Simulation summary

crystal; space group; theory; result; measured
alpha-B6O; -; r2SCAN, harmonic; "ratio of the frequencies just above and just below the lowest phonon gap in r2SCAN (1 for a gapless spectrum) 1.07; r2SCAN zero-point vibrational energy 139.4 meV per atom; r²SCAN-calculated S_vib at 298 K 35.0 J/(mol K)"; B0.857143O0.142857 (alloy, R-3m): standard entropy 5.621 J/(mol K) (298.15 K)
Y2Ni6Ge3; P-62m; r2SCAN; "energy above hull (E_hull) 90 meV per atom; cohesive energy per atom 4.84 eV atom⁻¹; electronic density of states at the Fermi level N(E_F) 0.59 per eV per atom; band-structure Sommerfeld coefficient γ_band 15.3 mJ/(mol K²); ρ_calc 7.48 g cm⁻³"; -
Nb3As2; P4/m; PBEsol+DMFT; electronic specific-heat coefficient γ 9.380 mJ/(mol K²); -
MnFe3N4; I-42m; r2SCAN; "energy above hull (E_hull) 44 meV per atom; cohesive energy per atom 4.76 eV atom⁻¹; electronic density of states at the Fermi level N(E_F) 0.33 per eV per atom; band-structure Sommerfeld coefficient γ_band 6.16 mJ/(mol K²); ρ_calc 5.32 g cm⁻³"; -